{"compound": "PdMn", "space_group": "P4/mmm, No. 123", "method": "GGA-PBEsol", "density [g/cm³]": 9.609, "mean distance to the nearest neighbour [Å]": 2.671, "mean distance from the Pd site to its 12 nearest neighbours [Å]": 2.705}
{"compound": "C18H20O8P2Pb", "space_group": "C2", "method": "r²SCAN+rVV10", "gap slope with pressure [meV/GPa]": -105, "calculated gap slope with log volume [eV]": 2.02, "calculated least direct gap slope with log volume [eV]": 1.59, "hydrostatic bulk modulus [GPa]": 19.2}
{"compound": "LiCo(CO3)2", "space_group": "R-3", "method": "r²SCAN+U", "electrons per atom (filled shells, Co 3d)": 7.2, "band centre from the valence band top (filled shells, Co 3d) [eV]": -1.93, "electrons per atom (filled shells, C 2p)": 1.4, "band centre from the valence band top (filled shells, C 2p) [eV]": -6.23, "electrons per atom (filled shells, O 2p)": 4.8, "band centre from the valence band top (filled shells, O 2p) [eV]": -3.45}
{"compound": "Ti2Ir3Zn", "space_group": "P4/mmm, No. 123", "method": "r²SCAN", "mean Bader charge (Ti) [e]": 1.59, "mean Bader charge (Ir) [e]": -1.24, "mean Bader charge (Zn) [e]": 0.55}
{"compound": "Zn2SnSe4", "space_group": "I-4, No. 82", "system": "point defect Se(Sn)", "method": "r²SCAN+rVV10 with HSE06 band edges", "zero phonon line (hole capture at charge -1) [eV]": 1.39, "relaxation energy (hole capture at charge -1) [eV]": 0.66, "mean phonon energy (hole capture at charge -1) [meV]": 13, "lower bound on the Huang Rhys factor (hole capture at charge -1)": 51.2, "classical barrier to nonradiative capture (hole capture at charge -1) [eV]": 0.20, "emission peak if radiative (hole capture at charge -1) [eV]": 0.73}
{"compound": "Nb3B3C", "space_group": "Cmcm, No. 63", "method": "r²SCAN", "interband ε2 (3 eV)": 15, "interband ε2 (5 eV)": 11}
{"compound": "Nb2Cr3Al", "space_group": "R-3m, No. 166", "method": "r²SCAN", "mean Bader basin volume (Nb) [Å³]": 15.7, "mean Bader basin volume (Cr) [Å³]": 14.8, "mean Bader basin volume (Al) [Å³]": 8.8}
{"compound": "HfVAl", "space_group": "Amm2, No. 38", "method": "r²SCAN", "states at Fermi level with spin-orbit coupling [per eV per atom]": 0.73, "cohesive energy with spin-orbit coupling [eV/atom]": 5.07}
{"compound": "vacancy-ordered double perovskite rubidium hexabromostannate", "method": "HSE06+D3", "lattice constant a [Å]": 10.517, "expt.": "a = 10.64 Å"}
{"compound": "MoCo2", "space_group": "Immm, No. 71", "system": "under biaxial strain of +3% in the (001) plane, other dimensions fixed", "method": "PET-OMat-S (machine-learned potential)", "energy relative to the unstrained cell [meV/atom]": 32.09, "mean in-plane stress, positive in tension [GPa]": 13.27}
{"compound": "Al4PAs2Sb", "space_group": "R3m, No. 160", "system": "at 3 GPa", "method": "r²SCAN", "change in volume [%]": -3.756}
{"compound": "O3-sodium chromite", "method": "r²SCAN+U", "remark": "without LO-TO splitting", "highest zone-center phonon frequency [cm⁻¹]": 571}
{"compound": "K3FeAs2O6", "space_group": "P-3m1", "method": "HSE", "calculated least direct gap [eV]": 2.60}
{"compound": "Zr2NiPd", "space_group": "Amm2, No. 38", "method": "r²SCAN", "permittivity at 633 nm (ε1)": 0.17, "permittivity at 633 nm (ε2)": 19}
{"compound": "Sc5Co2In4", "space_group": "Pbam, No. 55", "method": "r²SCAN", "mean Bader charge (Sc) [e]": 1.40, "mean Bader charge (Co) [e]": -1.42, "mean Bader charge (In) [e]": -1.04}
{"compound": "CdO (cadmium oxide)", "space_group": "P63/mmc, No. 194", "system": "(11-20) surface plane, d_slab = 9.6 Å", "method": "GGA-PBEsol", "calculated smallest direct gap [eV]": 0.656, "expt.": "CdO (Fm-3m): smallest direct gap = 2.22 eV (polycrystal, optical, degenerate n-type, annealed at 800 C, Burstein-shifted, photocurrent spectroscopy)"}
{"compound": "Ca24PdSn3O32", "space_group": "Amm2, No. 38", "method": "r²SCANh", "calculated band gap [eV]": 2.14}
{"compound": "Sr3Ir", "space_group": "Cmcm", "method": "r²SCAN+rVV10", "colour CIELAB (L*)": 75, "colour CIELAB (a*)": 0.00, "colour CIELAB (b*)": 5, "colour CIELAB (C*)": 5}
{"compound": "NiPt5", "space_group": "C2/m, No. 12", "method": "r²SCAN", "elastic constant (C44) [GPa]": 75.4, "elastic constant (C55) [GPa]": 78.3, "elastic constant (C66) [GPa]": 77.2, "elastic constant (C15) [GPa]": 19.2, "elastic constant (C25) [GPa]": -21.5, "elastic constant (C35) [GPa]": -4.4}
{"compound": "(H3O)Ti2O3(HF)F3·2H2O", "space_group": "P21", "system": "no spin", "method": "r²SCAN+rVV10", "calculated band gap [eV]": 1.04}
{"compound": "Sr2ZnTeO6(001) surface", "space_group": "C2/m, No. 12", "method": "r²SCAN", "surface energy [J/m²]": 1.12}
{"compound": "Cu7ZnSi2", "space_group": "I4/mmm, No. 139", "method": "r²SCAN", "interband ε2 (0.5 eV)": 36, "interband ε2 (0.75 eV)": 35, "interband ε2 (1 eV)": 57, "interband ε2 (1.25 eV)": 41, "interband ε2 (1.5 eV)": 19, "interband ε2 (2 eV)": 6.9}
{"compound": "C9H10HoN3O9", "space_group": "P-1, No. 2", "method": "r²SCAN+rVV10", "electron mass (at 18° from the normal to the ac plane) [m_e]": 4.8, "electron mass (at 15° from c) [m_e]": 14, "electron mass (at 18° from a) [m_e]": 21}
{"compound": "CaMg5Zn2", "space_group": "Immm", "method": "r²SCAN", "interband ε2 (3 eV)": 7.0, "interband ε2 (5 eV)": 1.5}
{"compound": "hexagonal MoN (11-20)/spinel Mg2GeO4 (111) interface", "method": "r²SCAN+rVV10", "remark": "this method failed a lab check: work of separation", "work of separation [J/m²]": 2.32}
{"compound": "Ba2Mg2P3", "space_group": "C2/m, No. 12", "method": "r²SCAN with spin–orbit coupling", "remark": "The undoped crystal's own electrons and holes change the coefficient by 10 μV/K or more up to 10¹⁸ per cm³ at 600 K and up to 10¹⁹ at 900 K, and the second set's often at heavier doping and lower temperature too. Those values, of which some even have their sign reversed, hang on the gap, and on giving electrons and holes the same relaxation time. r2SCAN usually makes a gap too narrow. HSE06 gives these bands a gap of 0.94 eV", "undoped conductivity over relaxation time (best conducting, 300 K) [×10¹⁸ per Ω m s]": 7.6e-05, "undoped conductivity over relaxation time (best conducting, 600 K) [×10¹⁸ per Ω m s]": 0.059, "undoped conductivity over relaxation time (best conducting, 900 K) [×10¹⁸ per Ω m s]": 0.63, "undoped conductivity over relaxation time (second, 300 K) [×10¹⁸ per Ω m s]": 2.1e-05, "undoped conductivity over relaxation time (second, 600 K) [×10¹⁸ per Ω m s]": 0.014, "undoped conductivity over relaxation time (second, 900 K) [×10¹⁸ per Ω m s]": 0.13}
{"compound": "Y3Mg3PtAl2", "space_group": "P-62m", "method": "r²SCAN", "bulk modulus [GPa]": 68}
{"compound": "LiNb3O8 (lithium triniobate)", "space_group": "Cmcm, No. 63", "system": "point defect Mg(Li)", "method": "HSE", "remark": "further charges may be stable", "transition level above valence band (+1/0) [eV]": 4.08, "transition level below conduction band (+1/0) [eV]": 0.07}
{"compound": "SrInRhO4", "space_group": "Pnma, No. 62", "method": "r²SCAN", "calculated band gap [eV]": 1.57}
{"compound": "cubic LaSb (100)/cubic TiN (100) interface", "method": "r²SCAN+rVV10", "work of separation [J/m²]": 0.867, "shortest distance across [Å]": 2.91, "contact potential [eV]": 1.13}
{"compound": "NbI5 (niobium pentaiodide)", "space_group": "P-1, No. 2", "system": "structure relaxed with r2SCAN+rVV10", "method": "r²SCAN0", "calculated least direct gap [eV]": 2.21}
{"compound": "α-quartz GeO2", "space_group": "P3121", "system": "Al on Ge's site next to N on O's site", "method": "PBE0", "remark": "Al_Ge–N_O(+2) has rearranged away from the named sites; the host may rearrange around Al_Ge–N_O(+2)", "transition level above valence band (+2/+1) [eV]": 1.71}